Computed values

| Formula | Symmetry | Functional | Result | experiment |
|---|---|---|---|---|
| GdRhSi3 | I4mm | r2SCAN | shear modulus G 61.7 GPa; Young's modulus of elasticity 160 GPa; Poisson ratio (ν) 0.29; ρ_calc 6.73 g/cm3; bulk modulus under hydrostatic loading 128 GPa; Ranganathan–Ostoja-Starzewski anisotropy index 0.06 | - |
| BaSm2NiO5 | Immm | r²SCAN+U | shear modulus G 68.8 GPa; Young's modulus of elasticity 177 GPa; Poisson ratio (ν) 0.29; ρ_calc 7.40 g/cm3; bulk modulus under hydrostatic loading 138 GPa; Ranganathan–Ostoja-Starzewski anisotropy index 0.62 | - |
| Au3TaSe4 | P-43m | r²SCAN+rVV10 | shear modulus G 16.4 GPa; Young's modulus of elasticity 42.5 GPa; Poisson ratio (ν) 0.30; ρ_calc 8.31 g/cm3; bulk modulus under hydrostatic loading 34.9 GPa; Ranganathan–Ostoja-Starzewski anisotropy index 0.48 | - |
| La2Ir4SbAs3 | P-4m2 | r2SCAN | shear modulus G 56.2 GPa; Young's modulus of elasticity 150 GPa; Poisson ratio (ν) 0.34; ρ_calc 11.9 g/cm3; bulk modulus under hydrostatic loading 155 GPa; Ranganathan–Ostoja-Starzewski anisotropy index 0.41 | - |
| Cu4Mo5O17 | P-1 | r²SCAN+U+rVV10 | shear modulus G 29 GPa; Young's modulus of elasticity 77 GPa | - |
| ScNiAs | Pnma | r2SCAN | shear modulus G 76.0 GPa; Young's modulus of elasticity 193 GPa; Poisson ratio (ν) 0.27; ρ_calc 6.52 g/cm3; bulk modulus under hydrostatic loading 138 GPa; Ranganathan–Ostoja-Starzewski anisotropy index 0.05 | - |
| YFeGe2O7 | C2/m | r²SCAN+U | shear modulus G 30.5 GPa; Young's modulus of elasticity 84.2 GPa; Poisson ratio (ν) 0.38; ρ_calc 4.90 g/cm3; bulk modulus under hydrostatic loading 107 GPa; Ranganathan–Ostoja-Starzewski anisotropy index 12 | - |
| ordered Sb2Se0.5S2.5 | Pmn21 | r²SCAN+rVV10 | shear modulus G 17 GPa; Young's modulus of elasticity 42 GPa | - |
| tellurium dioxide | P-1 | r²SCAN+rVV10 | shear modulus G 18.4 GPa; Young's modulus of elasticity 47.3 GPa; Poisson ratio (ν) 0.29; ρ_calc 5.87 g/cm3; bulk modulus under hydrostatic loading 33.5 GPa; Ranganathan–Ostoja-Starzewski anisotropy index 8.2 | TeO2 (P41212): Poisson's ratio = 0.33; TeO2 (P43212): bulk modulus = 45.3 GPa (single crystal, 303 K, resonant ultrasound spectroscopy); TeO2 (amorphous): Young's modulus = 50.7 GPa (298 K, ultrasonic); TeO2 (paratellurite, P41212): density = 5.9 g/cm³ (single crystal, 293 K); TeO2 (tetragonal, P41212): shear modulus = 18.99 GPa (298 K, Hill average from single-crystal constants, ultrasonic pulse) |
| ThAsTe | P4/nmm | r²SCAN+rVV10 | shear modulus G 38.9 GPa; Young's modulus of elasticity 101 GPa; Poisson ratio (ν) 0.29; ρ_calc 8.80 g/cm3; bulk modulus under hydrostatic loading 81.5 GPa; Ranganathan–Ostoja-Starzewski anisotropy index 0.12 | - |
| PaRu2Ga | P4/mmm | r2SCAN | shear modulus G 52 GPa; Young's modulus of elasticity 144 GPa | - |
| W2Fe3P | P63/mmc | r2SCAN | shear modulus G 120 GPa; Young's modulus of elasticity 310 GPa | - |
| Y5CuIn4 | P4/mmm | r2SCAN | shear modulus G 30.9 GPa; Young's modulus of elasticity 79.9 GPa; Poisson ratio (ν) 0.29; ρ_calc 6.34 g/cm3; bulk modulus under hydrostatic loading 64.4 GPa; Ranganathan–Ostoja-Starzewski anisotropy index 1.4 | - |
| CdMnGeO4 | Pnma | r²SCAN+U+rVV10 | shear modulus G 36.9 GPa; Young's modulus of elasticity 101 GPa | - |
| Ni3Mn(PO4)4 | Pm | r²SCAN+U | shear modulus G 60.8 GPa; Young's modulus of elasticity 143 GPa; Poisson ratio (ν) 0.18; ρ_calc 4.00 g/cm3; bulk modulus under hydrostatic loading 73.8 GPa; Ranganathan–Ostoja-Starzewski anisotropy index 0.14 | - |
| Zr4Rh7Ge6 | Im-3m | r2SCAN | shear modulus G 95.8 GPa; Young's modulus of elasticity 246 GPa; Poisson ratio (ν) 0.28; ρ_calc 9.32 g/cm3; bulk modulus under hydrostatic loading 188 GPa; Ranganathan–Ostoja-Starzewski anisotropy index 0.11 | - |
| TaMoGa | I4mm | r2SCAN | shear modulus G 105 GPa; Young's modulus of elasticity 268 GPa; Poisson ratio (ν) 0.28; ρ_calc 11.9 g/cm3; bulk modulus under hydrostatic loading 203 GPa; Ranganathan–Ostoja-Starzewski anisotropy index 0.14 | - |
| MgCdSn2P4 | I-4 | r²SCAN+rVV10 | shear modulus G 30 GPa; Young's modulus of elasticity 78 GPa | - |
| CaInGaBi | Pmmm | r²SCAN+rVV10 | shear modulus G 17.5 GPa; Young's modulus of elasticity 46.4 GPa; Poisson ratio (ν) 0.32; ρ_calc 7.02 g/cm3; bulk modulus under hydrostatic loading 43.2 GPa; Ranganathan–Ostoja-Starzewski anisotropy index 0.14 | - |
| HfTa2Te6 | C2/m | r²SCAN+rVV10 | shear modulus G 24 GPa; Young's modulus of elasticity 57 GPa | - |
| Sr2PtCuP2 | P-6m2 | r2SCAN | shear modulus G 45.4 GPa; Young's modulus of elasticity 115 GPa; Poisson ratio (ν) 0.27; ρ_calc 6.41 g/cm3; bulk modulus under hydrostatic loading 79.7 GPa; Ranganathan–Ostoja-Starzewski anisotropy index 0.23 | - |
| D022 titanium trialuminide | - | r2SCAN | shear modulus G 97 GPa; Young's modulus of elasticity 228 GPa | shear modulus = 93 GPa (tI8, polycrystal, average of single-crystal constants), Young's modulus = 215.7 GPa (tI8, polycrystal, average of single-crystal constants) |
| SnGe2O4 | P42/mbc | r2SCAN | shear modulus G 28.5 GPa; Young's modulus of elasticity 75.7 GPa; Poisson ratio (ν) 0.33; ρ_calc 5.16 g/cm3; bulk modulus under hydrostatic loading 72.5 GPa; Ranganathan–Ostoja-Starzewski anisotropy index 6.4 | - |
| Ba3Rh4Ga4 | I-43m | r2SCAN | shear modulus G 28.2 GPa; Young's modulus of elasticity 75.8 GPa; Poisson ratio (ν) 0.34; ρ_calc 7.44 g/cm3; bulk modulus under hydrostatic loading 80.7 GPa; Ranganathan–Ostoja-Starzewski anisotropy index 0.00 | - |